crystal & symmetry & system & functional & remark & result & experiment \\
\hline
KPbLaBr$_6$ & P$\bar{3}$1c, no. 163 & - & hybrid DFT (HSE06) & - & theoretical band gap 5.14 eV & - \\
AmCmV$_2$O$_8$ & I$\bar{4}$m2, no. 119 & - & DFT (r2SCAN) & - & sizes of spin moments (with spin-orbit coupling, Am) 5.23 μB; sizes of spin moments (with spin-orbit coupling, Cm) 6.26 μB & - \\
Sr$_2$SnO$_4$ & P4$_2$/ncm, no. 138 & (001) surface plane & DFT (r2SCAN) & with the H2O split & adsorption energy of H2O on a metal or metalloid ion -1.62 eV; adsorption energy of CO on a metal or metalloid ion less that of H2O 1.33 eV & - \\
Ba$_{15}$Cu$_8$SnO$_{24}$ & C2, no. 5 & - & r2SCAN+U & - & largest atomic moment 0.51 μB; magnetisation 0.00 T & - \\
CaPtIn$_2$ & Cmcm, no. 63 & - & DFT (r2SCAN) & - & highest mode slope 5.5 cm-1/GPa; highest mode Gruneisen parameter 2.11; least Gruneisen parameter of modes from 50 cm-1 1.3; bulk modulus 75 GPa & - \\
KCu$_2$HfBr$_8$ & P$\bar{1}$, no. 2 & - & r2SCAN+U+rVV10 & - & energy above hull 50 meV/atom; density 4.56 g/cm³; formation energy with spin-orbit coupling -1.157 eV/atom & - \\
MgAt2 & I-42d & - & hybrid DFT (HSE06) & - & elastic constant C13 4.84 GPa; elastic constant C33 9.03 GPa; elastic constant C44 5.46 GPa; Poisson's ratio (Hill average) 0.231; longitudinal speed of sound in a polycrystal 1.301 km/s; transverse speed of sound in a polycrystal 0.770 km/s & - \\
P & R$\bar{3}$m, no. 166 & - & HSE06+D3 & - & theoretical smallest direct gap 4.088 eV; hole mass (harmonic mean over directions) 1.572 m_e & P (black phosphorus, Cmce): band gap 0.31 eV (single crystal, direct, bulk), hole mass 0.146 m_e (single crystal, cyclotron mass, field perpendicular to bc plane, 1.3-3.2 meV, cyclotron resonance) \\
Ni$_3$Rh$_4$Si & I4/mmm, no. 139 & - & DFT (r2SCAN) & - & permittivity at 633 nm (ε1) -7.5; permittivity at 633 nm (ε2) 26 & - \\
CdZr$_2$Mo & P4/mmm, no. 123 & - & DFT (r2SCAN) & doubtful & mean Fermi velocity 3.644 10⁵ m/s & - \\
Mg6HfO8 & Fm-3m & - & r2SCAN with spin–orbit coupling & - & valence spin splitting 0.00 meV; valence spin splitting coefficient α 0.00 eV Å; conduction spin splitting 0.00 meV; conduction spin splitting coefficient α 0.00 eV Å & - \\
BaAuSeF & Cmme, no. 67 & (201) surface plane, outermost layer Ba, subsurface Se, from the bulk band edges & DFT (r2SCAN) & - & surface ionization energy 3.81 eV & - \\
Ag$_2$SnTeS$_2$ & Imm2, no. 44 & point defect $\mathrm{F_{Te}}$, defect formation energy minimized over growth conditions & r2SCAN+rVV10 with HSE06 band edges & - & formation energy with Fermi level in mid gap 1.28 eV & - \\
Zr$_6$CS$_3$ & P2$_1$/c, no. 14 & - & DFT (r2SCAN) & - & states at the Fermi level 0.55 per eV per atom & - \\
Ni$_3$S & Cmcm, no. 63 & +3% (001) biaxial strain & DFT (PBEsol) & - & lowest optical phonon at the zone centre (negative if imaginary) 28.99 cm⁻¹ & - \\
amorphous Al$_{0.52}$Ti$_{0.39}$Ba$_{0.09}$O$_{1.65}$ & - & - & r2SCAN+rVV10 & a learned potential made the glass & density 3.721 g/cm³; Young's modulus 119.895 GPa; mean coordination of the cations 5.251; mean bond length 2.013 Å; formation energy -3.281 eV/atom & - \\
AlSiS$_3$ & C2/m, no. 12 & - & LMBJ & - & mean electron effective mass 0.48 m_e & - \\
Zr$_2$Co$_3$Ru & R$\bar{3}$m, no. 166 & - & DFT (r2SCAN) & - & Curie temperature 496 K; mean field temperature 795 K; Curie Weiss temperature 795 K; magnon bandwidth 505 meV & - \\
B20 RuGe & P213 & -0.5% uniaxial strain along [110] & SevenNet-0 (machine-learned potential) & without LO-TO splitting & highest zone-center phonon frequency 223 cm-1 & - \\
wurtzite InP & P6$_3$mc, no. 186 & -4.5% (10$\bar{1}$0) biaxial strain & PET-OMAD-S (machine-learned potential) & - & volume 24.1 Å³/atom & unstrained InP (F-43m): volume 25.41 Å³/atom (diffraction) \\
MnNi2 & I41/amd & (100) surface & DFT (r2SCAN) & - & surface energy 2.28 J/m2 & - \\
LaPt$_2$Si & Cmcm, no. 63 & - & DFT (r2SCAN) & - & states at the Fermi level per eV per atom of its element (La 5d) 0.69; states at the Fermi level per eV per atom of its element (La 4f) 0.098; states at the Fermi level per eV per atom of its element (Pt 5d) 0.33; states at the Fermi level per eV per atom of its element (Si 3p) 0.43 & - \\
BaCaTe2 & R-3m & - & r2SCAN and r2SCAN+rVV10 & - & highest polar longitudinal frequency 207 cm-1 & - \\
alpha-ZnP$_2$O$_6$ & - & - & GW (G0W0 from r2SCAN) & - & theoretical least direct gap 8.64 eV; quasiparticle weight at conduction bottom 0.86; theoretical band gap with spin-orbit coupling 8.58 eV; theoretical least direct gap with spin-orbit coupling 8.64 eV & - \\
Cd$_4$ZnS$_4$Se & R3m, no. 160 & - & MACE-MPA-0 (machine-learned potential) & - & lowest optical phonon at the zone centre (negative if imaginary) 26.73 cm⁻¹ & - \\
KEu(SeO$_3$)$_2$ & C2/c, no. 15 & - & DFT (r2SCAN) & - & electron mass (at 5° from the normal to the ab plane) 27 m_e; electron mass (along b) 50 m_e & - \\
layered monoclinic GeS$_2$ & - & - & r2SCAN+rVV10 and r2SCAN & - & electron Frohlich coupling 1.14; electron polaron binding 40 meV; mean longitudinal polar phonon 35 meV & - \\
Sb$_6$S$_4$Te$_5$ & Cm, no. 8 & 2D slab, layer number N = 1 & r2SCAN+rVV10+SOC & - & hole mass (harmonic mean over directions) 0.459 m_e & - \\
α-quartz SiO$_2$ & - & point defect $\mathrm{Ag_{i}}$ & DD-RSH-CAM & - & transition level above valence band (+2/+1) 1.82 eV; transition level below conduction band (+2/+1) 9.12 eV; transition level above valence band (+1/-1) 8.51 eV; transition level below conduction band (+1/-1) 2.43 eV & - \\
YAg & Pm$\bar{3}$m, no. 221 & - & MS2 & - & formation energy -0.33 eV/atom & formation enthalpy -53.6 kJ/mol \\
Sr$_2$Pt$_3$ZnGe$_4$ & P$\bar{4}$m2, no. 115 & (112) surface plane, outermost layer PtGe, subsurface Sr$_2$PtZnGe$_2$ & DFT (r2SCAN) & - & tensile surface stress averaged over directions 1.0 N/m & - \\
Gd$_3$AlO & Pm$\bar{3}$m, no. 221 & - & hybrid DFT (HSE06) & - & theoretical band gap 0.00 eV & - \\